crystal, space group, functional, V/N [A^3/atom], measured
YAgSnTe3, No. 11, r²SCAN+rVV10, 30.0, -
Rh3Ga, No. 44, r2SCAN meta-GGA, 13.8, -
ordered GaTe0.5Se0.5, No. 160, MACE-MPA-0+D3(BJ) (machine-learned potential), 27.0, -
Ba3Ga3N5, No. 15, r2SCAN meta-GGA, 17.4, "volume 17.38 Å³/atom (293 K, diffraction)"
Na2Li2CaBi2, No. 166, PET-OMat-S (machine-learned potential), 27.1, -
Mg5Rh6Te, Cmmm, r2SCAN meta-GGA, 15.0, -
ordered Mg0.2Cd0.8S0.4Se0.6, No. 160, DFT (PBEsol), 26.4, -
Ag4ZnIn2, No. 12, r2SCAN meta-GGA, 19.2, -